DFT results

Within r2SCAN, monoclinic Mo2MnS4 [C2/m] is found to have an absolute value of eQV_zz/h at the molybdenum nucleus of 1.38 MHz and a position of the highest-frequency peak in the molybdenum NQR spectrum of 0.395 MHz. orthorhombic SnTiSb [Fddd] was studied in r2SCAN+DMFT at 600 K with a fixed double counting, where its magnetic-ion contribution to the states at the poorer edge of the DMFT gap (0 if there is no gap or a wide band sets it) equals 0.00 %. Within r2SCAN, hexagonal Al3Hf5N [P6_3/mcm] is found to have a spectral extent of optical hyperbolicity of 0.00 eV and a mean interband ε″ (800–2500 nm) of 30. Neutral V_{P} in trigonal silicon phosphide [P-3m1] (36-site supercell) was studied in r2SCAN+rVV10, where its maximum site-projected spin moment equals 0.088 Bohr magnetons. Within r2SCAN, hexagonal Ti4GaC2Bi [P-6m2] is found to have a V_zz(Ga) of -16.8 ×10²¹ V/m², an asymmetry parameter η of the Ga EFG tensor of 0.00, an absolute value of eQV_zz/h at the gallium nucleus of 69.6 MHz, a position of the highest-frequency peak in the gallium NQR spectrum of 34.8 MHz, a V_zz(C) of 0.22 ×10²¹ V/m² and an asymmetry parameter η of the C EFG tensor of 0.00. Within r2SCAN+U, inverse spinel NFO [Imma] is found to have an atomic volume of 10 A^3/atom. Zr2Pd9Ge [P4/mmm] was studied in r2SCAN, where its closest Pd–Ge contact distance equals 2.77 Å, its first-neighbor distance r(Pd–Pd) equals 2.77 Å and its closest Zr–Pd contact distance equals 2.81 Å. Within r2SCAN, LiBeAs [P4/nmm] is found to have a Li RMS displacement per axis at 298 K of 0.145 Å, a Be RMS displacement per axis at 298 K of 0.101 Å and an As RMS displacement per axis at 298 K of 0.084 Å. C9H18N4O6 [P1] was studied in r2SCAN+rVV10, where its conduction-band effective mass equals 9.30 m₀. Within r2SCAN, tetragonal Al3Ni12Hf [P4/mmm] is found to have a volume dependence of the magnetic moment, ∂ln m/∂ln V of 1.05 and a bulk modulus (K) of 201 GPa. F on O's site in Mg5CdO6 [C2/m] (site 8j at 0.24 0.18 0.24, in the growth that favours it most) was studied in r2SCAN with HSE06 band edges (remark: further charges may be stable), where its defect formation enthalpy with the Fermi energy at midgap equals 0.50 eV. P-type carriers in trigonal V2ErK3O8 was studied in r2SCAN + spin-orbit coupling, where its Seebeck coefficient at 600 K and a carrier concentration of 1e+18 cm⁻³ equals 821 μV/K, its Seebeck coefficient at 600 K and a carrier concentration of 1e+19 cm⁻³ equals 622 μV/K, its Seebeck coefficient at 600 K and a carrier concentration of 1e+20 cm⁻³ equals 424 μV/K and its Seebeck coefficient at 600 K and a carrier concentration of 1e+21 cm⁻³ equals 226 μV/K. Within r2SCAN+U, monoclinic MnLi4Si2O7 [Cc] is found to have a V_zz(Mn) of 2.20 ×10²¹ V/m², an asymmetry parameter η of the Mn EFG tensor of 0.48, an absolute value of eQV_zz/h at the manganese nucleus of 17.5 MHz and a position of the highest-frequency peak in the manganese NQR spectrum of 5.05 MHz. Within r2SCAN+rVV10, trigonal Zn2CaSb2 [P-3m1] is found to have a closest Zn–Sb contact distance of 2.68 Å and a closest Ca–Sb contact distance of 3.19 Å. H_{i} in tetragonal CdCu2SiSe4 [I-42m] was studied in r2SCAN, against HSE06's band edges, where its donor ionization energy ΔE_D from the conduction band edge equals 0.61 eV, its acceptor charge transition level referenced to the VBM equals 0.90 eV, its depth ΔE of the deepest defect level from the closer of E_c and E_v equals 0.61 eV and its H⁺ interstitial formation energy at the valence band edge equals 1.02 eV. Within r2SCAN+rVV10, monoclinic BiHoRb2Se4 [P2/m] is found to have a splitting of the top two valence bands of 0.28 eV. hexagonal ReSrH9 [P6_3/mmc] was studied in r2SCAN, where its B_0 equals 39 GPa. monoclinic VCs2Se2S [C2/m] was studied in HSE06, where its calculated band-gap energy equals 2.0 eV. monoclinic Sc6CO2N3 [C2/m] was studied in r2SCAN, where its number of electrons in occupied 2p states per N atom equals 4.3 and its N 2p-band center vs. E_F (occupied states) equals -4.09 eV. Within r2SCAN, tetragonal AlAg2BS4 [I-4] is found to have an average on-site force constant of Ag of 48 N/m, an average on-site force constant of Al of 200 N/m, an average on-site force constant of B of 209 N/m and an average on-site force constant of S of 179 N/m. Within r2SCAN, Mn5Si3-type pentatitanium trisilicide is found to have an atomic volume of 15 A^3/atom. As measured, it has a volume of 15.57 Å³/atom (diffraction). Within r2SCAN, HoB12 [Fm-3m] is found to have a critical temperature T_c (Coulomb pseudopotential μ* = 0.10, 4f moments excluded) of 0.13 K and a critical temperature T_c (Coulomb pseudopotential μ* = 0.16, 4f moments excluded) of 0.00 K. Within r2SCAN, ZrPdSn [F-43m] is found to have a highest linear electro-optical (Pockels) coefficient of 1.28 pm/V, a maximum electro-optic figure of merit n³r of 101 pm/V, a maximum n³r/ε with ε along the applied field of 4.51 pm/V and a refractive index of 4.281. tetragonal Ga2CuNb [P4/mmm] was studied in r2SCAN, where its absolute value of eQV_zz/h at the copper nucleus equals 21.7 MHz, its position of the highest-frequency peak in the copper NQR spectrum equals 10.8 MHz, its V_zz(Ga) equals 9.06 ×10²¹ V/m², its asymmetry parameter η of the Ga EFG tensor equals 0.51, its absolute value of eQV_zz/h at the gallium nucleus equals 37.4 MHz and its position of the highest-frequency peak in the gallium NQR spectrum equals 19.5 MHz.